Calculations on Re₇CoN₂ [C2/m, no. 12] with r2SCAN yield a mean atomic volume of 12.5 Å^3/atom.
When NaBr (Fm-3m) at ambient pressure is measured, the volume is 26.64 Å³/atom (diffraction). Calculations on rock-salt sodium bromide [Fm3̄m, no. 225] (at 6 GPa) with PET-OMAD-S (machine-learned potential) yield a mean atomic volume of 21.7 Å^3/atom.